Computed values

| crystal | symmetry | theory | predicted Stokes shift ΔS of the Ce³⁺ activator [eV] | estimated bandwidth of each component of the Ce³⁺ emission doublet at 300 K [meV] |
|---|---|---|---|---|
| Ba2LuScH2O4 | P3121 | an estimate of Ce³⁺'s light (PBEsol ΔSCF and a learned potential's force constants) | 0.28 | 271 |
| LaHBrF | No. 166 | an estimate of Ce³⁺'s light (r²SCAN+U ΔSCF and a learned potential's force constants) | 0.59 | 357 |